ordered RbMg0.5Hg0.5I3 (space group P1) by r2SCAN+rVV10 → field gradient Vzz (Mg) -1.59 ×10²¹ V/m², field gradient's asymmetry (Mg) 0.95, quadrupole coupling size (Mg) 7.65 MHz, highest NQR line (Mg) 2.04 MHz
K2Pd3Se4 (space group Fddd) by r2SCAN+rVV10 → rms displacement at 298 K (K, a) 0.190 Å, rms displacement at 298 K (K, b) 0.186 Å, rms displacement at 298 K (Pd, a) 0.131 Å, rms displacement at 298 K (Pd, b) 0.135 Å
Mg2NiNb2O8 (space group C2/c) by hybrid DFT (HSE06) → calculated least direct gap 4.83 eV
CrTeS4 (space group P2/m) by r2SCAN+rVV10 → rms displacement along one axis at 298 K (Cr) 0.083 Å, rms displacement along one axis at 298 K (Te) 0.093 Å, rms displacement along one axis at 298 K (S) 0.094 Å
EuRh2As2 (space group I4/mmm) by r2SCAN+U → Neel temperature 103 K [observed: Néel temperature 47 K (for Eu, of the Eu moments, by magnetic susceptibility, on a single crystal)]
Mg3CdPo4 (space group P-43m) by r2SCAN+rVV10 shifted to the HSE06 gap → direct absorption at 589 nm 5.2 per μm, efficiency of an ideal solar cell 0.5 μm thick by direct absorption 30.9 %
CaLaCd2Si2 (space group Imm2) by DFT (r2SCAN) → volume 24.5 Å³ per atom
ScHf5P6 (space group C2/m) by DFT (r2SCAN) → permittivity at 633 nm (ε1) 0.55, permittivity at 633 nm (ε2) 7.5